Computed values

Crystal, Symmetry, Case, Theory, Remark, Cell volume per atom [Å3/atom], experiment
cesium yttrium cadmium chloride CsYCdCl6, "P312, No. 149", -, PBEsol, -, 34.2, -
MgAs2O6, "P-31m, No. 162", -, LDA, -, 9.7, -
NbPd15Sn4, P4/mmm, -, r2SCAN, -, 15.9, -
Pd4TeS, "P-6m2, No. 187", 1 + 1 superlattice, LDA, -, 16.8, -
C4H6Cl10Ge4, "P-1, No. 2", -, rVV10, -, 19.0, -
V7Ga2O6, C2/m, -, r2SCAN, "doubtful: a missing or small moment may come from starting with too little spin, or none", 10.5, -
TaV5Mo2 intermetallic, "I4/mmm, No. 139", -, r2SCAN, -, 14.5, -
B1 scandium monoselenide, -, -0.75% biaxial strain in the (110) plane, MS2, -, 20.1, unstrained ScSe (Fm-3m): volume = 20.09 Å³/atom (diffraction)
beryllium silver titanium sulfide BeAg2TiS4, "I-42m, No. 121", -, HSE06, -, 20.3, -
wurtzite AlN, P63mc, -, r2SCAN, -, 10.4, volume = 10.43 Å³/atom (diffraction)
cobalt iridium silicide CoIrSi4, "R-3m, No. 166", -, r2SCAN+SOC, -, 13.8, -
TaVNiPt intermetallic, "Pmmm, No. 47", -, r2SCAN, -, 14.0, -
Ti2TaMoSe8, Cm, -, rVV10, -, 22.5, -
Fe2Pt8In intermetallic, "C2/m, No. 12", -, r2SCAN, -, 15.2, -
FeRh4CuIn2 intermetallic, "P4/mmm, No. 123", -, r2SCAN, -, 14.8, -
Hf4CTe5, C2/m, -, r2SCAN, -, 24.9, -
V3Si0.5Ga0.5, "Pm-3n, No. 223", random substitutional alloy, r2SCAN, -, 13.2, -
Y4AgIn intermetallic, "P4/mmm, No. 123", -, r2SCAN, -, 28.2, -
LaAuInGa2 intermetallic, "Imm2, No. 44", -, r2SCAN, -, 22.1, -
Y3HfN4, Cmmm, -, PET-OMat-S (machine-learned potential), -, 13.8, -
Fe3Pt6MnNi2 intermetallic, "C2/m, No. 12", -, PBEsol, not the ground state, 13.4, -
GdPSe2S2, "P-1, No. 2", -, r2SCAN+rVV10, -, 25.0, -
magnesium mercury zinc telluride MgHg2Zn3Te6, "P3m1, No. 156", -3.6% uniaxial strain along [0001], HSE06, -, 31.4, -
neodymium copper antimonide Nd3Cu3Sb4, "R-3m, No. 166", -, r2SCAN+rVV10, -, 24.4, -
211 MAX phase vanadium aluminium carbide, -, -, rVV10, -, 12.1, -
caesium lead triiodide, "I4/mcm, No. 140", -, PBEsol, -, 47.1, "CsPbI3 (Pnma): volume = 44.51 Å³/atom (295 K, diffraction)"
molybdenum aluminum nitride Mo2AlN, "P63/mmc, No. 194", -, PBEsol, -, 12.6, -
Mg2Co3P, R-3m, -, r2SCAN, -, 12.6, -
CmCO, "C2/m, No. 12", -, r2SCAN, -, 15.4, -
MgZn8 intermetallic, "I4/mmm, No. 139", -, LDA, -, 14.3, -
NbTa2Mo3, Amm2, -, HSE06, -, 16.5, -
Ni4GeSi3, P21/m, -, r2SCAN, -, 12.2, -